Calculated properties

According to HSE06, LiCuThSe<sub>3</sub> [Cmcm] has a theoretical direct band gap of 2.72 eV, a mass per unit volume of 5.55 g/cc and an E<sub>compound</sub> − E<sub>competing</sub> phases of 10 meV/atom. According to HSE06, ordered Ba<sub>0.25</sub>Ca<sub>0.75</sub>O [I4/mmm] has a theoretical direct band gap of 3.94 eV, a mass per unit volume of 4.20 g/cc and an E<sub>compound</sub> − E<sub>competing</sub> phases of 132 meV/atom. According to HSEsol, PdPt3S4 [Cmmm] has a theoretical direct band gap of 1.53 eV, a theoretical electronic band gap E<sub>g</sub> with SOC included of 1.21 eV, a mass per unit volume of 9.35 g/cc and an E<sub>compound</sub> − E<sub>competing</sub> phases of 1 meV/atom. According to HSE06, PdF4 [R3] has a theoretical direct band gap of 2.97 eV. At the HSE06 level, Si (silicon) [I4<sub>1</sub>/a] shows a theoretical direct band gap of 1.48 eV. Experiment gives Si (Fd-3m) a smallest direct gap of 3.4 eV (300 K). At the HSE06 level, Na<sub>2</sub>PO<sub>3</sub> [C2/m] shows a theoretical direct band gap of 6.64 eV. At the r²SCAN level, Sr<sub>2</sub>OF<sub>2</sub> [P-3m1] shows a theoretical direct band gap of 4.88 eV. According to HSE06, defect chalcopyrite cadmium gallium selenide has a theoretical direct band gap of 2.38 eV, a mass per unit volume of 5.11 g/cc and an E<sub>compound</sub> − E<sub>competing</sub> phases of -20 meV/atom. Measurements on CdGa2Se4 (I-4) find a smallest direct gap of 2.43 eV (direct, optical absorption) and a density of 5.32 g/cm³ (defect chalcopyrite). According to HSEsol, wurtzite cadmium sulfide has a theoretical direct band gap of 2.12 eV, a mass per unit volume of 4.87 g/cc and an E<sub>compound</sub> − E<sub>competing</sub> phases of -414 meV/atom. Experimentally, it has a band gap of 2.5 eV (wurtzite, bulk) and a density of 4.8 g/cm³ (Ag-activated scintillator). At the PBE level, wurtzite aluminum antimonide [P6<sub>3</sub>mc] shows a theoretical direct band gap of 0.95 eV. When AlSb (F-43m) is measured, the smallest direct gap is 2.22 eV. At the HSE06 level, CsClO<sub>4</sub> (cesium perchlorate) [I4<sub>1</sub>/amd] shows a theoretical direct band gap of 7.61 eV, a mass per unit volume of 3.30 g/cc and an E<sub>compound</sub> − E<sub>competing</sub> phases of 58 meV/atom. In the lab, CsClO4 (phase not stated) shows a density of 3.327 g/cm³ (277 K, orthorhombic). According to HSE06, Sc<sub>2</sub>Te<sub>3</sub> (scandium(III) telluride) [Fddd] has a theoretical direct band gap of 0.60 eV. At the HSE06 level, CsBi<sub>3</sub>F<sub>10</sub> [Fm-3m] shows a theoretical direct band gap of 5.89 eV, a theoretical electronic band gap E<sub>g</sub> with SOC included of 4.77 eV, a mass per unit volume of 7.03 g/cc and an E<sub>compound</sub> − E<sub>competing</sub> phases of -3 meV/atom. According to HSE06, BaGaSiH [P3m1] has a theoretical direct band gap of 1.53 eV. According to HSE06, Rb<sub>2</sub>MoO<sub>2</sub>F<sub>4</sub> [Ama2] has a theoretical direct band gap of 5.16 eV.